{"formula": "amorphous La59Hf29Al12 oxide", "xc": "r2SCAN+rVV10", "remark": "a learned potential made the glass; this method failed its lab check; its conductivities tend to be low", "Allen-Feldman thermal conductivity (600 K) [W/(m K)]": 0.836}
{"formula": "RbScTe2", "sg": "R-3m", "xc": "HSE06", "computed least direct gap [eV]": 1.93, "computed band gap with spin-orbit coupling [eV]": 1.06}
{"formula": "SrLaFeSnO6", "sg": "Pc", "xc": "r2SCAN+U", "bulk over shear modulus": 2.08, "longitudinal sound speed [km/s]": 6.54, "transverse sound speed [km/s]": 3.54, "mean sound speed [km/s]": 3.95, "Debye temperature [K]": 503, "minimum lattice thermal conductivity [W/(m K)]": 1.4}
{"formula": "interstitial sodium at a graded SiO2/Si(110) interface", "case": "0.8·10¹⁴ at./cm²", "xc": "r2SCAN", "remark": "an idealized interface; this method failed its lab check", "segregation energy (from the interior of Si) [eV]": -2.52}
{"formula": "EuPdH3", "sg": "Pm-3m", "case": "(100) surface, ending in PdH2 over EuH", "xc": "r2SCAN", "work function [eV]": 4.76}
{"formula": "ReTc2Si(103) slab", "sg": "P4/mmm", "xc": "r2SCAN", "work function [eV]": 4.55}
{"formula": "C60H40 glass (at.%, 2.467 g/cc)", "xc": "r2SCAN+rVV10", "remark": "a learned potential made the glass; the glass is under strong stress; this method failed its lab check; its conductivities tend to be low", "Allen-Feldman thermal conductivity at 300 K [W/(m K)]": 1.58, "thermal diffusivity at 300 K [mm²/s]": 0.804}
{"formula": "MgHgS2", "sg": "R-3m", "case": "(0001) biaxial strain, ε = +1%", "xc": "r2SCAN", "strain normal to the (0001) plane [%]": -0.297}
{"formula": "SrRh2O4", "sg": "Pmmn", "xc": "r2SCAN", "computed band gap [eV]": 1.71}
{"formula": "Sc2Cu2Ga", "sg": "Immm", "xc": "r2SCAN", "plasma frequency [eV]": 4.05, "rms Fermi velocity [×10⁵ m/s]": 3.89, "resistivity times mean free path [×10⁻¹⁶ Ω m²]": 12.6, "lowest plasma frequency [eV]": 3.75, "highest plasma frequency [eV]": 4.33, "resistivity times mean free path along best axis [×10⁻¹⁶ Ω m²]": 11.1}
{"formula": "Sc2TeS2", "sg": "Immm", "xc": "r2SCAN+rVV10", "lattice thermal conductivity in its best direction at 300 K by the Boltzmann equation in r2SCAN [W/(m K)]": 8.27}
{"formula": "Lu3Mg2GaGe2O12", "sg": "I41/a", "xc": "a hybrid's calculation of manganese's light (HSE06 ΔSCF on r2SCAN+U's structure, scaled to measurement)", "energy of Mn²⁺'s emission [eV]": 2.2}